Measured properties

Experiments find that Th3As4 (Th3P4 type, I-43d, Z = 4) has a volume of the conventional unit cell of 693.2 Å³. Experiment gives Sr2MnO4 (β, K2NiF4 type, I4/mmm, 14 atoms per cell, data taken at 300 and 4.2 K, neutron powder diffraction) a volume of the conventional unit cell of 179.2 Å³. Experiment gives Mg2Pb (fluorite type (C1), Fm-3m, 12 atoms per cell) a volume of the conventional unit cell of 317.2 Å³. Experiment gives NiSb (NiAs type, P63/mmc, 4 atoms per cell) a volume of the conventional unit cell of 68 Å³. Experiments find that Nd2SeO2 (P-3m1, 5 atoms per cell, diffraction) has a volume of the conventional unit cell of 95.58 Å³. Experiment gives SrPbO3 (Pnma, Z = 4, diffraction) a volume of the conventional unit cell of 290.8 Å³. Experiment gives C4H5O4Br (P212121, Z = 4, 296 K, diffraction) a volume of the conventional unit cell of 620.3 Å³. Experiment gives UAl3Pd2 (P6/mmm, 6 atoms per cell) a volume of the conventional unit cell of 104.3 Å³. Experiment gives MgH4C4O6 (C2/c, 60 atoms per cell, 293 K, diffraction) a volume of the conventional unit cell of 568 Å³. Experiments find that BaReH9 (P63/mmc, 22 atoms per cell, powder, synchrotron X-ray diffraction) has a volume of the conventional unit cell of 225.8 Å³. Experiments find that LaCu4P3 (P4/nmm, 16 atoms per cell, 90 K, diffraction) has a volume of the conventional unit cell of 246.3 Å³. Experiments find that KPuO2CO3 (hexagonal, P63/mmc, 16 atoms per cell, single crystal) has a volume of the conventional unit cell of 220.6 Å³. Experiment gives C8H5CuN7O2 (P-1, 46 atoms per cell, 294 K, diffraction) a volume of the conventional unit cell of 528.3 Å³. Experiments find that Hf6Fe16Si7 (Mg6Cu16Si7 type, Fm-3m, 116 atoms per cell, X-ray powder diffraction) has a volume of the conventional unit cell of 1513 Å³. Experiment gives BaB6 (cubic, Pm-3m, 7 atoms per cell) a volume of the conventional unit cell of 76.87 Å³. Experiment gives Nd4S3(Si2O7) (tetragonal, I41/amd, 128 atoms per cell, single crystal) a volume of the conventional unit cell of 2020 Å³.